DFT results

RPA on RPBE's orbitals, for r²SCAN's lowest face gives CsCl-type LiAg a surface energy in the random phase approximation of 0.78 J/m^2.
r²SCAN with HSE06 band edges predicts that Ta on Mg's site in MgTa2O6 [P42/mnm] (in the growth that favours it most) (remark: further charges may be stable) has a formation energy with the Fermi level at midgap of -4.19 eV.
r2SCAN gives the 193Ir Mössbauer resonance in MgNbIr<sub>2</sub> [P4/mmm, tetragonal] a δ<sub>IS</sub> (Ir, rel. to Ir metal) of 0.80 mm/s.
r²SCAN+rVV10 predicts that KLiThBr6 [P-31c] has an average Bader charge of K of 0.86 e, an average Bader charge of Li of 0.91 e, an average Bader charge of Th of 2.47 e and an average Bader charge of Br of -0.71 e.
r2SCAN predicts that Rb<sub>3</sub>NaCu<sub>2</sub>F<sub>9</sub> [P-3m1, trigonal] has a DOS effective mass m<sub>d</sub>* of the conduction band of 13 m₀, a conduction band effective density of states N<sub>c</sub> at 300 K of 1.2e+21 cm⁻³, a CB1–CB2 separation within the CBM spin channel of 0.00 eV, an effective mass of holes of 22 m₀, an effective hole mass for density of states calculations of 13 m₀ and a N<sub>V</sub> (300 K) of 1.1e+21 cm⁻³.
r²SCAN+rVV10 with HSE06 band edges gives the GaF<sub>3</sub>(01-12) [R-3c]/Zr<sub>3</sub>GeO<sub>8</sub>(001) [I-42m] heterointerface a valence band offset (GaF<sub>3</sub> relative to Zr<sub>3</sub>GeO<sub>8</sub>) of -2.62 eV and a conduction band offset (GaF<sub>3</sub> relative to Zr<sub>3</sub>GeO<sub>8</sub>) of -0.572 eV.
r²SCAN+U gives Ba<sub>9</sub>Ca<sub>3</sub>La<sub>4</sub>Fe<sub>8</sub>O<sub>30</sub> [P1, triclinic] a Bader volume averaged over Ba sites of 23.4 Å3, a Bader volume averaged over Ca sites of 12.0 Å3, a Bader volume averaged over La sites of 17.3 Å3, a Bader volume averaged over Fe sites of 9.1 Å3 and a Bader volume averaged over O sites of 14.6 Å3.
r2SCAN predicts that Mn<sub>3</sub>Zn<sub>2</sub>Ge<sub>5</sub> [P2<sub>1</sub>2<sub>1</sub>2<sub>1</sub>, orthorhombic] has a maximum local moment m<sub>max</sub> of 3.61 Bohr magnetons, a saturation magnetic polarisation J<sub>s</sub> of 0.00 T, an absolute spin polarisation at the Fermi level of 0.00 % and a FM stabilisation energy against the most favourable competing order of -70 meV per magnetic atom.
r²SCAN+SOC predicts that hole carriers in Sr<sub>3</sub>Sc<sub>2</sub>O<sub>6</sub> [I4/mmm, tetragonal] has a Seebeck coefficient at 900 K and a carrier concentration of 1e+18 cm⁻³ of 701 uV/K, a Seebeck coefficient at 900 K and a carrier concentration of 1e+19 cm⁻³ of 503 uV/K, a Seebeck coefficient at 900 K and a carrier concentration of 1e+20 cm⁻³ of 308 uV/K and a Seebeck coefficient at 900 K and a carrier concentration of 1e+21 cm⁻³ of 142 uV/K.
r²SCAN with HSE06 band edges gives an O vacancy defect in 3R-CuScO<sub>2</sub> (optimal growth conditions for forming the defect) (remark: further charges may be stable) a defect formation energy of the +2 charge state for E<sub>F</sub> at the valence band edge of 2.15 eV, a defect formation energy of the +1 charge state for E<sub>F</sub> at the valence band edge of 2.89 eV, a defect formation energy of the 0 charge state for E<sub>F</sub> at the valence band edge of 4.07 eV, a defect formation energy of the -1 charge state for E<sub>F</sub> at the valence band edge of 7.21 eV and a defect formation energy of the -2 charge state for E<sub>F</sub> at the valence band edge of 10.05 eV.
r²SCAN+U shifted to the HSE06 gap predicts that LaMn3Ga4O12 [Im-3] has a lowest photon energy with direct absorption coefficient α<sub>dir</sub> ≥ 10 μm⁻¹ of 4.72 eV, a linear absorption coefficient (direct transitions, 589 nm) of 0.00 per μm and an ideal solar conversion efficiency of a 0.5 micron thick PV cell without phonon-assisted absorption of 0.0 %.
r2SCAN predicts that Sr<sub>3</sub>CuAg<sub>2</sub>As<sub>3</sub> [R32, rhombohedral] has a DOS within ~0.2 eV of E<sub>F</sub> of 0.131 states/eV per atom.
HSE06 predicts that FeB-type HfSi [Pnma] (at 7.5 GPa) has a volume of 16.3 Å³/atom. As measured, HfSi (Pnma) at ambient pressure has a volume of 16.97 Å³/atom (diffraction).
r²SCAN+rVV10 predicts that Ca<sub>2</sub>MgSbAs [Cmc2<sub>1</sub>, orthorhombic] (remark: without LO-TO splitting) has a highest optical phonon frequency at Γ of 285 cm⁻¹.
PBEsol gives V<sub>5</sub>Ge<sub>3</sub> [P6<sub>3</sub>/mcm, hexagonal] ([1-100] axis strained uniaxially by -2%) a DOS within ~0.4 eV of E<sub>F</sub> of 0.948 states/eV per atom, a spin polarisation near the Fermi level of 2.19 %, a maximum local spin moment of 0.387 Bohr magnetons, an elastic strain energy of 2.430 meV/atom and a σ<sub>uniaxial</sub> (tensile > 0) of -3.764 GPa.
r²SCAN+rVV10 gives La<sub>3</sub>AlSe<sub>6</sub> [Cmc2<sub>1</sub>, orthorhombic] a stiffness matrix element C<sub>11</sub> of 94.2 GPa, a stiffness matrix element C<sub>12</sub> of 35.5 GPa, a stiffness matrix element C<sub>13</sub> of 39.4 GPa, a stiffness matrix element C<sub>22</sub> of 82.0 GPa, a stiffness matrix element C<sub>23</sub> of 31.7 GPa and a stiffness matrix element C<sub>33</sub> of 96.7 GPa.
r2SCAN predicts that CuTa2(P2O7)3 [P21/c] has an E<sub>hull</sub> of 0.0 meV/atom, a cohesion energy of 5.75 eV atom⁻¹, a ρ of 3.99 g cm⁻³ and a formation energy per atom including spin-orbit coupling of -2.421 eV atom⁻¹.
r2SCAN gives Sc<sub>2</sub>Ru<sub>5</sub>AlB<sub>2</sub> [P4/mbm, tetragonal] an ω<sub>p</sub> of 3.72 eV, a Fermi-surface rms average of v<sub>F</sub> of 2.91 ×10⁵ m/s, a λ × ρ<sub>0</sub> of 12.3 ×10⁻¹⁶ Ω m², a plasma frequency along the direction where it is lowest of 2.35 eV, a maximum Drude plasma frequency of 5.52 eV and a resistivity scaling figure of merit ρλ for the best axis of 6.58 ×10⁻¹⁶ Ω m².
r²SCAN+rVV10 gives ordered PbTe<sub>0.5</sub>Se<sub>0.5</sub> [R-3m, rhombohedral] a net spin moment of 0.00 μB/atom.
r²SCAN+rVV10 predicts that GeTe [R-3m, rhombohedral] has a modulus of rigidity of 20.3 GPa, a Young's modulus of elasticity of 49.1 GPa, a Poisson ratio (ν) of 0.21, a ρ of 5.84 g cm⁻³ and a universal anisotropy index A^U of 3.7. Experimentally, GeTe (R3m) has a shear modulus of 20 GPa (resonant ultrasound spectroscopy at room temperature), a Young's modulus of 50.9 GPa (resonant ultrasound spectroscopy at room temperature) and a Poisson's ratio of 0.27 (resonant ultrasound spectroscopy at room temperature). Experimentally, GeTe (rhombohedral, R3m) has a density of 6.19 g/cm³.
r2SCAN gives Ba<sub>3</sub>ZrNb<sub>2</sub>O<sub>9</sub> [P-3m1, trigonal] a mean Ba on-site force constant of 93 N/m, a mean Zr on-site force constant of 319 N/m, a mean Nb on-site force constant of 370 N/m and a mean O on-site force constant of 153 N/m.
PBEsol gives La<sub>2</sub>Au<sub>4</sub>Zn<sub>2</sub>AlGa [C222, orthorhombic] (remark: doubtful: the k-mesh, or the interpolation on it, may be too coarse) a DOS within ~0.2 eV of E<sub>F</sub> of 0.631 states/eV per atom.
PBEsol predicts that AlGa<sub>2</sub>P<sub>2</sub>Sb [Cm, monoclinic] (-1% (100) biaxial strain) has a wavenumber of the lowest-lying optical phonon at the Brillouin zone centre (negative if imaginary) of 68.06 cm⁻¹.
r2SCAN gives TiRhPdSn [I-4m2, tetragonal] a stiffness matrix element C<sub>11</sub> of 227 GPa, a stiffness matrix element C<sub>12</sub> of 137 GPa, a stiffness matrix element C<sub>13</sub> of 160 GPa, a stiffness matrix element C<sub>33</sub> of 238 GPa, a stiffness matrix element C<sub>44</sub> of 71.6 GPa and a stiffness matrix element C<sub>66</sub> of 63.2 GPa.